DFT results

[r2SCAN+rVV10] orthorhombic Ru2Si(001) deposited on tetragonal Th2N2Te(102): minimum distance across the interface d_min = 1.77 Å, interface dipole potential step ΔV = 2.22 eV
[RS-DDH] orthorhombic Cd2Mg3S3Se2 (Imm2), +1.6% biaxial strain in the (010) plane: calculated minimum vertical band gap = 3.289 eV
[r2SCAN + spin-orbit coupling] tetragonal HfNbMn2 (P4/mmm): orbital magnetic moment of manganese with spins along the a axis = -0.007 μB
[r2SCAN meta-GGA] hexagonal CaMnZnH6 (P6_3/mmc): electron effective mass m* = 3.20 m_e
[r2SCAN meta-GGA] orthorhombic La2In3Sn3 (Pmmm): ΔH_f = -0.60 eV per atom
[HSE06 hybrid DFT] Be2AlPN4 (Pc): calculated E_g = 6.57 eV
[r2SCAN meta-GGA] tetragonal Sc2NbZn (P4/mmm): bare intraband plasma frequency ħω_p = 3.92 eV, minimum Drude plasma frequency over polarization directions = 3.31 eV, energy of the lowest plasmon mode = 15.06 eV, plasmonic quality factor −ε_1/ε_2 at 633 nm = 0.08, solar absorptance at zero transmittance = 40 %, visible light transmittance of a 10 nm film = 28 %
[r2SCAN+rVV10] triclinic RhRuTe6 (P-1): 4d-projected local density of states at the Fermi level per eV per rhodium atom = 0.24, 4d-projected local density of states at the Fermi level per eV per ruthenium atom = 0.63, 5s-projected local density of states at the Fermi level per eV per tellurium atom = 0.025, 5p-projected local density of states at the Fermi level per eV per tellurium atom = 0.43
[r2SCAN shifted to the HSE06 gap] K4H3F (Pm-3m): lowest photon energy with direct absorption coefficient α_dir ≥ 10 μm⁻¹ = 5.19 eV, coefficient of direct absorption for 589 nm light = 0.00 per μm, ideal PCE at 0.5 μm absorber thickness (direct transitions only) = 0.0 %
[r2SCAN meta-GGA] tetragonal LiCeCd6 (P4/mmm): principal EFG component V_zz at the Li site = 0.07 ×10²¹ V/m², electric field gradient asymmetry η at the lithium nucleus = 0.00, absolute value of eQV_zz/h at the lithium nucleus = 0.069 MHz, Li NQR frequency ν_NQR (highest line) = 0.034 MHz
[r2SCAN+U] triclinic Na2V(SO4)F3 (P-1): asymptotic Curie temperature = -19 K
[DD-RSH-CAM] ilmenite-type MgSnO3 (R-3), interstitial H: E(+1/-1) - E_VBM = 5.71 eV, E_CBM - E(+1/-1) = 0.32 eV
[r2SCAN + spin-orbit coupling] monoclinic Sr2MnWO6 (C2/m): magnetocrystalline anisotropy (MCA) = 0.011 meV per magnetic atom
[r2SCAN+rVV10 with HSE06 band edges] Cd2ZnSe2S (Cmc21), Li on Cd's site, in the growth that favours it most (remark: further charges may be stable): formation energy (charge 0, Fermi level at VBM) = 1.03 eV, formation energy (charge -1, Fermi level at VBM) = 1.19 eV
[r2SCAN meta-GGA] monoclinic HfZr3Ti4N4 (Pm), neutral Zr_i, 24-atom cell: displacement d_max of the most displaced host atom = 2.534 Å
[r2SCAN with hybrid band edges] amorphous Ta0.6La0.4O2.1 on Si3Ge (remark: a learned potential made the glass; this method failed its lab check): electron barrier height = 1.637 eV, hole barrier height = 3.313 eV
[r2SCAN+U+rVV10] Cs2InTiBr6 (C2/m): energy above the hull (EAH) = 51 meV atom⁻¹, theoretical density = 3.99 g/cm³
[r2SCAN meta-GGA] tetragonal TiVSb (I4/mmm) (remark: With all its spins parallel, the crystal lies 14 meV per spin above this order in r2SCAN, which is far less than in the model. So its spins don't follow the model, and none of these values can be relied on): AFM ordering temperature (T_N) = 303 K, mean-field transition temperature T_MF = 559 K, asymptotic Curie temperature = -259 K, spin wave (SW) bandwidth W_SW = 371 meV, maximum spin-wave velocity = 60 km s⁻¹, smallest spin wave velocity = 43 km s⁻¹
[r2SCAN+rVV10] glassy Mg16.5Al13.5Si8.7Na4.8O56.5 (remark: a learned potential made the glass; this method failed its lab check; its conductivities tend to be low): Allen–Feldman thermal conductivity κ_AF at T = 600 K = 1.32 W/(m·K)
[r2SCAN meta-GGA] Lu2In (P63/mmc): unscreened plasma frequency = 3.50 eV, rms Fermi velocity ⟨v_F²⟩^(1/2) = 3.63 ×10⁵ m/s, product of resistivity and mean free path = 16.2 ×10⁻¹⁶ Ω m², minimum plasma frequency = 3.04 eV, largest principal value of ω_p = 4.28 eV, product of bulk resistivity and mean free path (ρ_0λ) along the optimal axis = 10.9 ×10⁻¹⁶ Ω m²
[r2SCAN meta-GGA] orthorhombic Cu2SiS3 (Cmc2_1), Cu 2p, reference: copper, in space group 225: binding energy with respect to the top of the valence band = 932.51 eV, BE shift = -0.19 eV, initial-state CLS = -1.22 eV, relaxation contribution to the binding energy shift = 1.03 eV
[r2SCAN+U] triclinic BaCaCo2Fe2O7 (P1): maximum local spin magnetic moment μ_spin within a sphere = 3.70 μB
[r2SCAN meta-GGA] B2 ScRu (Pm-3m): volume = 16.3 Å³ per atom; vs expt.: volume 16.43 Å³/atom (diffraction)
[r2SCAN meta-GGA] tetragonal Sc8Hf (I4/mmm): mean atoms-in-molecules (AIM) charge on Sc = 0.47 e
[G₀W₀@r2SCAN (with r2SCAN's spin-orbit coupling added)] orthorhombic Zn2InSbTe2 (Imm2): calculated spin-orbit-corrected G0W0 minimum direct gap = 1.33 eV, calculated offset of the smallest direct gap above the band gap in G0W0 with SOC = 0.00 eV
[r2SCAN meta-GGA] tetragonal Bi2VSbO8 (I-4), 1 + 1 superlattice: volume = 13.2 Å³ per atom
[r2SCAN with HSE06 band edges] a-Al2O3 covered by crystalline Zr3NbC4 (remark: a learned potential made the glass; doubtful): p-SBH = 4.31 eV
[r2SCAN meta-GGA] orthorhombic rubidium hydroxide (RbOH) (Cmc2_1): K_0 = 26 GPa
[r2SCAN+rVV10] monoclinic TaNi2Se3 (P2_1/m): K_0 = 43 GPa
[r2SCAN with HSE06 band edges] tetragonal zirconium orthogermanate (ZrGeO4) (I4_1/a), O_i: E(+2/+1) - E_VBM = 0.78 eV, E_CBM - E(+2/+1) = 5.00 eV, E(+1/0) - E_VBM = 1.11 eV, donor ionization energy (+1/0) = 4.67 eV, E(0/-2) - E_VBM = 2.82 eV, E_CBM - E(0/-2) = 2.96 eV
[r2SCAN meta-GGA] tetragonal BaSi2P2 (P4_2mc), at 300 K: cubic-to-harmonic force ratio in percent at classical thermal displacements = 18, four-phonon percentage of the total scattering rate of heat-carrying phonons = 7, percentage contribution of tunneling to thermal conductivity = 5
[the study of a defect (r2SCAN+rVV10, against HSE06's band edges)] orthorhombic AsP (Pnnm), H_i: formation energy of the defect with the Fermi level at mid-gap, under growth conditions that favour it = 1.07 eV